Simulation summary

compound; space group; case; functional; remark; result; lab value
Sr2GaSbO6; I4/m; Fe on Ga's site; r2SCAN with HSE06 band edges; -; emission FWHM at room temperature for electron capture in charge state +1 0.68 eV; -
IrTi2; I4/mmm; (100) facet, 7.6-Å-thick slab; PBEsol; -; electron work function 3.91 eV; -
4Hc-tantalum diselenide; -; -; r2SCAN+rVV10; -; "Ta 5d projected DOS at the Fermi level (states/eV per Ta atom) 0.98; Se 4p projected DOS at the Fermi level (states/eV per Se atom) 0.14"; -
SbSO4F3; P212121; 121Sb Mössbauer effect; r2SCAN+rVV10; -; "Sb IS vs. InSb 9.23 mm/s; e²qQ for Sb 6.48 mm/s; electric field gradient V_zz at Sb 14.8 ×10²¹ V/m²; quadrupole asymmetry parameter for antimony 0.99"; -
Li2FeSiO4; P21/c; -; r2SCAN+U; -; "1D u_rms(Li) at 0 K 0.079 Å; 1D u_rms(Fe) at 0 K 0.046 Å; 1D u_rms(Si) at 0 K 0.042 Å; 1D u_rms(O) at 0 K 0.056 Å"; -
Al2Zn2Au5; C2/m; -; r²SCAN; -; "electric field gradient V_zz at Zn 1.29 ×10²¹ V/m²; quadrupole asymmetry parameter for zinc 0.75; magnitude of C_Q(Zn) 3.81 MHz; frequency of the uppermost Zn NQR line 1.05 MHz; electric field gradient V_zz at Al 0.63 ×10²¹ V/m²; quadrupole asymmetry parameter for aluminum 0.13"; -
RbCrTiV2O8; Cm; temperature: 300; r2SCAN+U; without scattering by spins; "maximum directional κ_L at room temperature from the r2SCAN+U phonon Boltzmann transport equation 14.94 W/m-K; orientation-averaged κ_ph at room temperature with all elements monoisotopic (Boltzmann transport, r2SCAN with a Hubbard U correction) 8.23 W/m-K; κ_L along a at room temperature (BTE, r2SCAN+U) 4.66 W/m-K; lattice thermal conductivity along the b axis at room temperature (BTE, r2SCAN+U) 14.94 W/m-K; r²SCAN+U Boltzmann transport lattice thermal conductivity κ_lat along [001] at room temperature 4.90 W/m-K"; -
amorphous Y47Al31Hf22 oxide; -; -; r2SCAN+rVV10; "a learned potential made the glass; this method failed its lab check; its conductivities tend to be low"; "Allen-Feldman thermal conductivity at 100 K 0.419 W/m-K; Allen-Feldman thermal conductivity at 150 K 0.588 W/m-K; Allen-Feldman thermal conductivity at 200 K 0.712 W/m-K; Allen-Feldman thermal conductivity at 250 K 0.800 W/m-K; Allen-Feldman thermal conductivity at 400 K 0.942 W/m-K; Allen-Feldman thermal conductivity at 500 K 0.985 W/m-K"; -
NiV2Ti2; I4/mmm; -; r²SCAN; -; E_f -0.17 eV atom⁻¹; -
Fe5Mo2SiB2; P4/mbm; -; r²SCAN; -; "shortest Fe–B bond length 2.05 Å; shortest Fe–Si bond length 2.37 Å; shortest Mo–B bond length 2.43 Å"; -
TeSe2O6; R3; -; r2SCAN+rVV10; -; "monolayer thickness t (top to bottom atomic plane) 4.12 Å; monolayer strain on release from the crystal -0.5 %; center-to-center distance between adjacent layers in the bulk 6.27 Å; shortest interatomic distance between layers 3.34 Å"; -
ZrHf2Sc3N6; C2/m; (010) facet, 9.5-Å-thick slab; HSEsol; -; theoretical E_g 0.00 eV; -
film of hexagonal YSi2(11-20) on rhombohedral CuGaO2(01-12); -; -; r2SCAN+rVV10; -; "d_min (film–substrate) 1.89 Å; potential step due to the interface dipole -0.12 eV"; -
Ag3SbTe4; C2/m; -; r²SCAN; -; volume per atom 26.9 A^3/atom; -
La2SrSi6; P6/mmm; -; r²SCAN; -; "real part ε_1 of the complex permittivity for 633 nm light -10; imaginary dielectric function ε_2(633 nm) 10"; -
WTa8; I4/mmm; -; r²SCAN; -; (ρλ)_max (worst transport axis) 8.10 ×10⁻¹⁶ Ω m²; -
rock salt zinc oxide; -; uniaxially strained by -1.5% along [111]; PET-MAD-S 1.6 (machine-learned potential); -; volume per atom 9.6 A^3/atom; unstrained ZnO (P63mc): volume = 11.90 Å³/atom (293 K, diffraction)
Fe4LaCaSi4; P4/mmm; at the lattice parameters of CaLaFe4Ge4; r²SCAN; -; bulk modulus B 50 GPa; -
K3TaNb2O9; Pm; -; r²SCAN; -; "cell length a 4.027 Å; lattice parameter b 3.976 Å; c-axis lattice parameter 12.08 Å"; -
HfPtSr2O6; P21/c; -; r²SCAN; -; "electron effective mass perpendicular to the ab plane 0.45 m_0; electron effective mass along [100] 0.67 m_0; electron effective mass along b 0.68 m_0"; -
MgSc; P4/nmm; -; r²SCAN; -; Sc magnetic moment 0.34 Bohr magnetons; -
CsPO2N2H4; P43212; -; r²SCAN; -; "elastic stiffness constant C11 37.8 GPa; elastic stiffness constant C12 20.1 GPa; elastic stiffness constant C13 12.1 GPa; elastic stiffness constant C33 39.6 GPa; elastic stiffness constant C44 10.3 GPa; elastic stiffness constant C66 19.2 GPa"; -
Bi2OSe2; Cmc21; free carriers (electrons); HSE06 + SOC; -; "Seebeck coefficient (1e+18 cm⁻³ doping, 300 K) -309 μV/K; Seebeck coefficient (1e+19 cm⁻³ doping, 300 K) -135 μV/K; Seebeck coefficient (1e+20 cm⁻³ doping, 300 K) -40 μV/K"; -
CeSCl; P21/c; -; r2SCAN+rVV10; -; volume per atom 27.5 A^3/atom; -